Calculated properties

formula  symmetry  theory  remark  result  observed
tetragonal Sr3TiIrO7  I4mm, No. 107  r2SCAN  -  plasma frequency 2.08 eV; rms Fermi velocity 3.71 ×10⁵ m/s; resistivity times mean free path 44.1 ×10⁻¹⁶ Ω m²; lowest plasma frequency 0.03 eV; highest plasma frequency 2.55 eV; resistivity times mean free path along best axis 29.4 ×10⁻¹⁶ Ω m²  -
monoclinic lithium metaplumbate  C2/c, No. 15  r2SCAN  -  bulk modulus 92 GPa  -
orthorhombic VNiSi  Pnma, No. 62  r2SCAN  -  density 6.25 g/cm³; energy above competing phases -51 meV/atom; cohesive energy 5.28 eV/atom; states at Fermi level 0.24 per eV per atom  -
tetragonal BaYMn2O5  P4/mmm, No. 123  r2SCAN+U  -  largest spin moment within a sphere 3.68 μB  BaYMn2O5 (P4/nmm): ordered moment = 3.91 μB (for Mn, powder neutron diffraction)
orthorhombic Pb6WO6(BO3)2  Cmcm, No. 63  r2SCAN+rVV10  -  electrons per atom (filled shells, B 2p) 1.0; band centre from the valence band top (filled shells, B 2p) -5.13 eV; electrons per atom (filled shells, O 2p) 4.9; band centre from the valence band top (filled shells, O 2p) -3.33 eV  -
cubic holmium hydride oxide  F-43m, No. 216  r2SCAN  -  mean longitudinal polar phonon 87 meV  -
NbS2IBr  P-1  rVV10  without LO-TO splitting  top optical phonon 549 cm⁻¹  -
orthorhombic trivanadium heptaoxide  Pmmn, No. 59  r2SCAN+U+rVV10  -  energy of formation -2.29 eV per atom  V3O7 (C2/c): formation enthalpy = -2327.9 kJ/mol (298 K)